Simulation summary

AlCNb2 MAX phase (#194); DFT (LDA); elastic constant C33 315 GPa; elastic constant C44 152 GPa; elastic constant C66 120 GPa
2H delafossite CuO2Y, O vacancy, in the growth that favours it most; r²SCAN with HSE06 band edges (remark: further charges may be stable); formation energy with Fermi level at valence band top (charge +2) 1.66 eV; formation energy with Fermi level at valence band top (charge +1) 2.63 eV; formation energy with Fermi level at valence band top (charge 0) 3.96 eV
larnite (dicalcium silicate), Mn at the Ca position, site 4e at 0.02 0.0 0.3; r²SCAN with HSE06 band edges (remark: further charges may be stable); unpaired electrons (charge +2) 3; unpaired electrons (charge +1) 4; unpaired electrons (charge 0) 5; unpaired electrons (charge -3) 4
Co2Li5Ni3O10 (#2); r²SCAN+U; electron effective mass 2.70 electron masses
BaMg3 (#225), (110) slab, 22.0 Å film; vdW-DF-cx; work function 1.34 eV
K2ZrF6 (C2/c); DFT-r2SCAN; shear modulus 22.1 GPa; Young's modulus 57.3 GPa; Poisson ratio 0.30; density 3.64 g/cm³; hydrostatic bulk modulus 45.9 GPa; universal anisotropy index 0.76; vs experimental value: density 3.58 g/cm³ (monoclinic)
CoFe4 (#12); r²SCAN + SOC; orbital moments (spins along b, Co) 0.069 μB
Ga0.125In0.875As/Al0.5625Ga0.4375As0.4375Sb0.5625 heterostructure, pseudomorphic on InP(001); HSE06 + SOC; electron barrier from the first layer into the second 1.19 eV; hole barrier from the first layer into the second -0.114 eV; computed first layer's gap 0.369 eV; computed second layer's gap 1.45 eV
NNbTa (#164); DFT-PBEsol; lowest optical phonon at the zone centre (negative if imaginary) 70.92 cm⁻¹; resistivity from phonons at 300 K (in the basal plane) 15.32 μΩ cm; resistivity from phonons at 300 K (along c) 12.55 μΩ cm; electron-phonon coupling constant λ 0.449; electrons' mean free path at 300 K 7.576 nm
As3MgNi6P (#187); DFT-r2SCAN; nearest neighbours (Ni–As) 2.30 Å; nearest neighbours (Ni–P) 2.32 Å; nearest neighbours (Mg–As) 2.78 Å
AlCu4Y (#65); DFT-r2SCAN; resistivity at 300 K (a) 14 μΩ cm; resistivity at 300 K (b) 9.7 μΩ cm; resistivity at 300 K (c) 9.4 μΩ cm
α-chromia; RPBE; lattice constant a 4.999 Å; lattice constant c 13.893 Å; vs experimental value: a = 4.958, c = 13.59 Å (298 K, diffraction)
F7HfLa (#4); DFT-r2SCAN; powder d 0.08 pm/V; largest d with pump and harmonic polarised alike 0.16 pm/V; Miller ratio 0.049 pm/V
Fe6Ta6W (#166), (01-12) slab; DFT-r2SCAN; work function 4.24 eV
olivine-type calcium orthogermanate, (110) slab, terminated by GeO over 2 O and O; DFT-r2SCAN; outer atoms move out from slab middle (O) 0.01 Å; outer atoms move out from slab middle (Ge) -0.47 Å
BiMn2Pd8 (#12); DFT-r2SCAN; largest spin moment within a sphere 4.15 μB
BaK2Te4Th (#10); r²SCAN+rVV10 shifted to the HSE06 gap; computed onset above band gap 0.73 eV; onset of direct absorption at 10 per μm 2.88 eV; direct absorption at 589 nm 0.00 per μm; efficiency of an ideal solar cell 0.5 μm thick by direct absorption 8.4 %
MnRuSe2 (#115); r²SCAN+rVV10; vibrational free energy (50 K) 31 meV/atom; vibrational free energy (100 K) 27 meV/atom; vibrational free energy (298 K) -23 meV/atom; vibrational free energy (600 K) -159 meV/atom; vibrational free energy (1000 K) -398 meV/atom
Cs2PbSe2 (#14); r²SCAN+rVV10; shear modulus 4 GPa; Young's modulus 10 GPa
Au5Cu7 (#12), (221) slab; DFT-r2SCAN; surface energy 1.17 J/m²
FeNdSi2 (#63); DFT-r2SCAN; largest spin moment within a sphere without 4f moments 2.22 μB
BH6Li2N (#148); DFT-r2SCAN; strongest Raman line 2359 cm-1; strongest Raman line percent of area 33; strongest Raman line efficiency 150 ×10⁻⁹ per cm per sr; total Raman efficiency 440 ×10⁻⁹ per cm per sr; mean electronic permittivity 2.33
Mo3ReSe4Te4 (#6), +0.5% uniaxial strain along [010]; rev-vdW-DF2; density of states within about 0.4 eV of the Fermi level 0.281 states/eV per atom; energy relative to the unstrained cell 0.283 meV/atom; uniaxial stress, positive in tension 0.579 GPa
BiMnO4 (#109); r²SCAN+U; electrons per atom (filled shells, O 2p) 5.0; band centre from the Fermi level (filled shells, O 2p) -3.71 eV
alpha-Ga4GeO8 (#12), Cl at the O position, site 4i at 0.35 0 0.54; r²SCAN with HSE06 band edges (remark: further charges may be stable); unpaired electrons (charge +1) 0.00; unpaired electrons (charge 0) 1
CoNiSn2 (#10); DFT-r2SCAN; shear modulus 61.4 GPa; Young's modulus 157 GPa; Poisson ratio 0.28; density 8.68 g/cm³; hydrostatic bulk modulus 116 GPa; universal anisotropy index 0.23
Ag2HgSe4 (#88); DFT-HSE06; electron effective mass 0.32 electron masses
As4Ba2Fe3K2P4Ru5 (#35), no spin; DFT-r2SCAN; density 5.98 g/cm³; cohesive energy 4.45 eV/atom; states at Fermi level 0.464 per eV per atom
T′-neodymium cuprate (#139); r²SCAN+U (remark: 4f levels left out); energy above hull 0.0 meV/atom; density 7.21 g/cm³; net moment without 4f moments 0.00 μB per formula unit; vs experimental value: density 7.3 g/cm³ (tetragonal)
Lu3O7Ta (#20), (011) slab; DFT-r2SCAN; surface ionization energy 6.32 eV
Fr2H6Hf (#164); r²SCAN+rVV10; computed band gap 2.50 eV
Pd2HfO5 (Pnma); DFT-r2SCAN; density 8.64 g/cm³; energy above competing phases 38 meV/atom; cohesive energy 5.30 eV/atom